Simulation summary

- monoclinic Pr$_3$RuI$_3$ [P2$_1$/m, monoclinic]: DFT-HSE06 (remark: 4f levels left out) calculated bandgap energy 0.17 eV
- BaSrPdAg [F-43m], (110) surface, 13.5 Å film: DFT-HSE06 calculated bandgap energy 0.00 eV
- Au4H4SeS3 [Cm], -0.8% biaxial strain in the (100) plane: r²SCAN-L calculated bandgap energy 1.80 eV
- Pb2NbO2(SeO3)2Cl [P21]: B3LYP (remark: it relaxed far from the starting structure) calculated bandgap energy 4.03 eV [lab value: Pb2NbO2(SeO3)2Cl (monoclinic): band gap 3.67 eV]
- rhombohedral AlGa$_4$NP$_4$ [R3m, rhombohedral], -3% (0001) biaxial strain: HISS calculated bandgap energy 1.21 eV
- SrZn2F6 [P-31m]: DD-r²SCANH with spin-orbit coupling calculated bandgap energy 10.79 eV
- trigonal Na$_2$OsCdH$_6$ [P-3m1, trigonal]: DFT-HSE06 calculated bandgap energy 3.17 eV
- AgHf₂N [P6₃/mmc]: DFT (LDA) calculated bandgap energy 0.00 eV
- cubic LiRuNiGa [F-43m, cubic]: DFT-HSE06 calculated bandgap energy 0.00 eV
- monoclinic AgNiP$_4$O$_{12}$ [C2/c, monoclinic]: DFT-HSE06 calculated bandgap energy 2.35 eV
- trigonal Hf$_2$N$_2$Se [P-3m1, trigonal]: DFT-r2SCAN calculated bandgap energy 0.92 eV
- Sr2Ta2O7 [Cmcm]: DFT-r2SCAN calculated bandgap energy 3.48 eV [lab value: band gap 4.6 eV (powder)]
- rhombohedral InAl(BO$_3$)$_2$ [R-3, rhombohedral]: DD-RSH-CAM with spin-orbit coupling calculated bandgap energy 7.88 eV
- beta-Ag$_2$MoO$_4$: DFT (LDA) calculated bandgap energy 1.78 eV [lab value: optical gap 3.38 eV (the highest of five samples, the lowest being 3.30 eV, at an unstated temperature, by diffuse reflectance, on a powder)]
- cubic La$_6$Sb$_4$O$_{12}$Te$_3$ [Fd-3m, cubic]: DFT-r2SCAN calculated bandgap energy 0.82 eV
- Lu2WO6 [P2/c]: GW (G₀W₀@r²SCAN) calculated bandgap energy 5.18 eV
- monoclinic Ba$_8$Pd$_3$Pt$_2$ [C2/m, monoclinic]: DFT-r2SCAN calculated bandgap energy 0.00 eV
- ordered In₀.₇₅Al₀.₂₅Bi [P-43m]: DFT-PBEsol calculated bandgap energy 0.00 eV
- cubic AsS$_3$ [I2$_1$3, cubic]: DFT-HSE06 calculated bandgap energy 3.10 eV
- hexagonal Sc$_2$AsSe [P6$_3$/mmc, hexagonal], fixed Sc$_2$AsTe cell: DFT-HSE06 calculated bandgap energy 0.00 eV
- Cs2MoSe4 [Pnma]: DFT-HSE06 calculated bandgap energy 1.85 eV
- monoclinic BeCd$_4$Se$_2$Te$_3$ [Cm, monoclinic]: PBE0 calculated bandgap energy 2.09 eV
- Sr12Au6Al [Im-3]: DFT-r2SCAN calculated bandgap energy 0.00 eV
- monoclinic FrMnMo$_2$O$_8$ [C2/m, monoclinic]: DFT-HSE06 calculated bandgap energy 3.16 eV
- orthorhombic Sr$_3$CaRh$_2$Ag$_2$N$_2$ [Fmmm, orthorhombic]: DFT-HSE06 calculated bandgap energy 0.00 eV
- hexagonal LiTaO$_2$ [P6$_3$/mmc, hexagonal]: DFT-HSE06 calculated bandgap energy 2.72 eV
- rhombohedral CoF$_3$ [R-3c, rhombohedral]: DFT-PBEsol calculated bandgap energy 0.00 eV
- SrY2Te4 [P2/m]: GW (G₀W₀@r²SCAN) calculated bandgap energy 1.82 eV
- trigonal AcFeIO$_6$ [P312, trigonal]: DFT-HSE06 calculated bandgap energy 1.15 eV
- YbSb₂O₄Cl [P4/mmm]: DFT-HSE06 calculated bandgap energy 1.80 eV
- orthorhombic Ag$_3$CrS$_4$ [Pmn2$_1$, orthorhombic]: DFT-r2SCAN calculated bandgap energy 0.00 eV
- tetragonal SrCaSi$_4$ (100) surface [I-4m2, tetragonal], slab thickness = 4.3 Å: DFT-HSE06 calculated bandgap energy 0.00 eV